Calculated properties

rock-salt AlAs in Fm-3m was studied in PBEsol, where its calculated energy band gap equals 0.00 eV. Experimentally, AlAs (F-43m) has a band gap of 2.16 eV (approximate).
Within rVV10, B11 ZrAg (+3.6% axial strain in the [110] direction) is found to have a mean density of states in a window of roughly ±0.2 eV centred on EF of 0.600 states/eV per atom, a ⟨vF⟩ of 4.393 10⁵ m/s, an E_strain of 10.27 meV per atom and a longitudinal stress in uniaxial tension (+) or compression (−) of 4.438 GPa.
MnSiB in Fdd2 was studied in r2SCAN, where its theoretical density equals 5.73 g cm⁻³ and its cohesive energy equals 4.77 eV per atom.
LiV4N5 in C2/m was studied in PBEsol, where its average volume per atom equals 8.3 Å³ per atom.
vacancy-ordered double perovskite Cs2PtI6 was studied in r²SCAN+rVV10, where its average volume per atom equals 40.4 Å³ per atom. Experimentally, Cs2PtI6 (Fm-3m) has a volume of 40.73 Å³/atom (diffraction).
Within PBE, TiSiO4 in C2 is found to have an electron effective mass m* of 3.07 m₀.
hcp Hf in P63/mmc was studied in LDA (remark: without LO-TO splitting), where its maximum zone-center phonon frequency (no LO-TO splitting) equals 112 cm-1.
Within r2SCAN, CaRhIn in Pnma is found to have a theoretical density of 6.54 g cm⁻³, a cohesive energy of 3.92 eV per atom and a density of states at the Fermi energy of 0.51 per eV per atom.
RbCuO in I4/mmm was studied in r²SCAN+rVV10, where its magnetization M equals 0.00 μ_B/atom.
NaInSe2 in C2/m was studied in PET-OMAD-S (machine-learned potential), where its incompressibility equals 41 GPa.
Zn2ScF7 in I4/mmm was studied in r2SCAN, where its calculated smallest valence-to-conduction band separation at the same k-point equals 5.98 eV.
Within PBEsol, KV3Te3 in P-6 is found to have an average volume per atom of 24.9 Å³ per atom.
Cs2W2O7 in C2/c was studied in r2SCAN, where its high-frequency dielectric constant equals 2.60, its lowest zone-centre optical mode frequency equals -16 cm-1 and its highest zone-centre vibrational frequency including the LO shift equals 983 cm-1.
Within PBE, NiSi in Pmmn (external pressure of 12 GPa) (remark: without LO-TO splitting) is found to have a maximum zone-center phonon frequency (no LO-TO splitting) of 437 cm-1. Experiment gives NiSi (Pnma) a highest zone-centre phonon of 398 cm⁻¹ (film, Raman scattering at room temperature).
Sr4MgRe2O12 in R-3m was studied in r2SCAN, where its magnetization M equals 0.00 μ_B/atom.
Within PBEsol+DMFT at 600 K, paramagnetic, Rb2MnCl4 in I4/mmm (double counting: following, kelvin: 600) is found to have a paramagnetic bandgap Eg calculated with DMFT of 4.6 eV, a largest long-time local moment (z component, paramagnetic DMFT) of 4.9 μB and a largest instantaneous local magnetic moment along one axis from DMFT of 4.87 μB.
Li2Y3CuGe3 in Amm2 was studied in PBEsol, where its theoretical density equals 5.42 g cm⁻³ and its density of states at the Fermi energy equals 0.10 per eV per atom.
Within a learned potential, harmonic, on a structure that the potential relaxed and DFT didn't, ScMgPd in P-62m is found to have a minimum optical mode frequency at Γ from a machine-learning force field (MLFF, imaginary modes negative) of 87 cm-1, a highest Γ-point phonon frequency without LO-TO splitting (machine-learning potential) of 317 cm-1, a minimum phonon frequency over cell-doubling q-points with a machine-learned interatomic potential (negative values denote imaginary frequencies) of 18 cm-1, a wavenumber of the largest imaginary mode from a machine-learned force field (written as negative, 0 if absent) of 0 cm-1, a highest phonon frequency from a machine-learned interatomic potential of 317 cm-1 and a mean phonon frequency ⟨ω⟩ (MLIP) of 165 cm-1.
Within LAK, LiCaP in Pnma is found to have a ΔHf of -1.15 eV per atom.
Se2S2Cl2 in C2/c was studied in r²SCAN+D4, where its theoretical density equals 2.75 g cm⁻³ and its energy relative to competing phases equals 101 meV per atom.
Within PBE+D3(BJ), a two-dimensional structure of TiSSe in P3m1 (N = 5 layers) is found to have a cleavage energy of 0.56 J m⁻².
Within r2SCAN, LaBeO(BO3) in P3 is found to have a theoretical density of 4.87 g cm⁻³, an energy relative to competing phases of 169 meV per atom and a cohesive energy of 6.68 eV per atom.
A two-dimensional structure of orthorhombic GeSe (N = 2 layers) was studied in optB88-vdW (remark: doubtful), where its cleavage energy equals 0.51 J m⁻².
ThBi in Pm-3m was studied in PBEsol with the coupling to phonons, where its electronic heat capacity coefficient γel equals 10.80 mJ/(mol K²).
La2ZnO2I4 in P-4m2 was studied in r²SCAN+D4, where its theoretical density equals 5.41 g cm⁻³ and its energy relative to competing phases equals 3 meV per atom.
NaSbTeSe in R3m was studied in HSE06+D3, where its calculated smallest valence-to-conduction band separation at the same k-point equals 1.63 eV, its theoretical density equals 5.51 g cm⁻³ and its energy relative to competing phases equals 11 meV per atom.
Within r2SCAN, LiLa2OsO6 in R-3 is found to have a theoretical density of 7.75 g cm⁻³, an energy relative to competing phases of 10 meV per atom and a cohesive energy of 6.17 eV per atom.
Within r²SCAN+rVV10, KBaPo3 in Cmcm is found to have a theoretical density of 6.05 g cm⁻³, an energy relative to competing phases of 111 meV per atom, a cohesive energy of 3.11 eV per atom and a density of states at the Fermi energy of 0.30 per eV per atom.
Within PBE, ScRhAs in P-62m is found to have a theoretical density of 7.43 g cm⁻³, an energy relative to competing phases of -117 meV per atom, a cohesive energy of 5.38 eV per atom and a density of states at the Fermi energy of 0.83 per eV per atom.
YZrCu2In in P42/mnm was studied in r2SCAN, where its average volume per atom equals 19.3 Å³ per atom.
Within r2SCAN, YbThC2H2 in Cm is found to have an average volume per atom of 14.0 Å³ per atom.
Ba9HfSn8O27 in R-3 was studied in r2SCAN, where its m*_DOS,e equals 0.25 m₀, its lightest principal electron mass equals 0.25 m₀, its electron effective mass in the heaviest direction equals 0.25 m₀, its energy separation to the next conduction band at the CBM equals 3.32 eV, its density of states effective mass of holes mdh equals 6.54 m₀ and its effective hole mass mh* along the direction of smallest mass equals 2.03 m₀.